Calculated properties

Calculations on Mg3In3Ga2 (C2/m, no. 12) with DFT (r2SCAN) yield a formation energy per atom of -0.06 eV/atom.
Calculations on an As-for-Si substitution in Mg2SnSiP4 (I-4, no. 82) with r2SCAN with HSE06 band edges yield a transition level ε(1+/0) measured from the VBM of 1.59 eV, a transition level ε(1+/0) measured down from the CBM of 0.75 eV, a transition level ε(0/1-) measured from the VBM of 2.02 eV and a transition level ε(0/1-) measured down from the CBM of 0.33 eV.
With hybrid DFT (HSE06), we obtain for VCo3Al2 (P4/mmm, no. 123) an atomic volume of 11.9 Å³ per atom.
With r2SCAN+rVV10 with HSE06 band edges, we obtain for monoclinic Ga2O3 (100) on an orthorhombic Mg2SiO4 (100) substrate a valence-band offset (Ga2O3 minus Mg2SiO4) of -0.121 eV and a conduction-band offset (Ga2O3 minus Mg2SiO4) of -2.73 eV.
Calculations on TiHf4AlC2 (P-6m2, no. 187) with DFT (r2SCAN) yield a mean density of states in a window of roughly ±0.2 eV centred on E_F of 0.362 states/eV per atom.
With DFT (r2SCAN), we obtain for a Te-for-I substitution (next to 2 In, 1 Na and 3 Rb) in Rb2NaInI4 (P2/m, no. 10) (1 out of 16) a total magnetization of the cell of 1 μB and a maximum spin magnetic moment on a single atom of 0.247 μB.
With DFT (r2SCAN), we obtain for the Ni2Si/InAs (100) interface an interfacial energy of 1.36 J m-2.
Calculations on Ba3BiSn2O9 (P-3m1, no. 164) with DFT (r2SCAN) yield a Sn 5s PDOS per atom integrated over occupied states of 0.6, a Sn 5s-band center vs. E_F (occupied states) of -7.69 eV, a Sn 5p PDOS per atom integrated over occupied states of 0.9, a Sn 5p-band center vs. E_F (occupied states) of -5.18 eV, an O 2p PDOS per atom integrated over occupied states of 5.1 and an O 2p-band center vs. E_F (occupied states) of -3.26 eV.
With DFT (r2SCAN), we obtain for La5PtCu2 (I4/mcm, no. 140) a Cu 3d PDOS per atom integrated over occupied states of 9.7 and a Cu 3d-band center vs. E_F (occupied states) of -3.16 eV.
Calculations on V12Ge3As (Pmmm) with DFT (r2SCAN) yield a spectral reflectance R(λ) at 450 nm of 59 %, a spectral reflectance R(λ) at 550 nm of 60 %, a spectral reflectance R(λ) at 633 nm of 61 % and a spectral reflectance R(λ) at 650 nm of 60 %.
With r2SCAN+rVV10, we obtain for TlBaPb2Cl8 (Pmmm, no. 47) an E_hull of 89 meV atom⁻¹, an atomization energy per atom of 3.44 eV/atom, a ρ of 4.99 g/cc and a ΔH_f (incl. SOC) of -1.595 eV/atom.
With SevenNet-l3i5 (machine-learned potential), we obtain for MgAl2B6 (P6/mmm, no. 191) a formation energy per atom of -0.12 eV/atom.
With DFT (r2SCAN), we obtain for Hf2GaAl3 (R-3m, no. 166) a DOS(E_F) (with SOC) of 0.24 per eV per atom.
Calculations on NaIn5S8 (F-43m) with hybrid DFT (HSE06) yield a computed energy gap of 1.36 eV. Experimentally, NaIn5S8 (alloy, Fd-3m) has a band gap of 2.4 eV (optical gap).
Calculations on CrHf3Se8 (R-3m) (at 600 K) with r2SCAN+rVV10 (remark: metallic, and in good metals electrons carry most of the heat; the lattice part leaves out scattering by electrons, so may be too high) yield an a-axis phonon thermal conductivity κ_ph of 3.5 W/m-K, a κ_L,b of 3.5 W/m-K and a c-axis phonon thermal conductivity k_ph of 0.75 W/m-K.
Calculations on Eu3ReO6 (P2_1/c, no. 14) with DFT (r2SCAN) yield a formation energy per atom of -2.78 eV/atom.
With SevenNet-l3i5+D3(BJ) (machine-learned potential), we obtain for beta-InSe (P6_3/mmc, no. 194) (+2% biaxial strain parallel to (0001), zero out-of-plane strain) a strain energy per atom of 6.314 meV atom⁻¹ and a half-trace of the in-plane stress tensor (compression negative) of 1.611 GPa.
With hybrid DFT (HSE06), we obtain for Hf3MnO (Pm-3m) a net magnetic moment μ of 0.63 μB/atom.
With r2SCAN + spin-orbit coupling, we obtain for free holes in Y6Ge3S14 (P3, no. 143) (remark: The undoped crystal's own electrons and holes change the coefficient by 10 μV/K or more up to 10¹⁸ per cm³ at 900 K, and the second set's often at heavier doping and lower temperature too. Those values hang on the gap, and on giving electrons and holes the same relaxation time. r2SCAN usually makes a gap too narrow. HSE06 gives these bands a gap of 1.98 eV; The holes are so heavy that they may hop rather than move in bands, which the calculation assumes) a S (600 K, doping 1e+18 cm⁻³) of 747 μV K⁻¹, a S (600 K, doping 1e+19 cm⁻³) of 548 μV K⁻¹, a S (600 K, doping 1e+20 cm⁻³) of 348 μV K⁻¹ and a S (600 K, doping 1e+21 cm⁻³) of 133 μV K⁻¹.
Calculations on SrTeWO6 (P3, no. 143) with DFT (PBEsol) yield a total (electronic + ionic) dielectric constant of 30.3.
Calculations on Na2LaYSe4 (P2/m, no. 10) with r2SCAN0 yield a computed smallest direct gap of 3.753 eV.
With DFT (r2SCAN), we obtain for AgZn2AlS4 (I-42m, no. 121) (at 600 kelvin) a cubic-to-harmonic force ratio in percent at classical thermal displacements of 29, a four-phonon share of heat-carrying phonon scattering in per cent of 35 and a tunnelling contribution as a percentage of thermal conductivity of 9.
With r2SCAN+rVV10, we obtain for C14H6CuN7 (C222_1, no. 20) a slope of E_g versus pressure of -161 meV/GPa, a computed dE_g/d ln V of 1.53 eV, a computed volume deformation potential of the minimum direct band gap of 0.56 eV and a bulk modulus −V(∂P/∂V) of 9.5 GPa.
Calculations on the ZrB2/β-Ga2O3 (-201) interface with DFT (r2SCAN) yield an interfacial energy of -1.23 J m-2.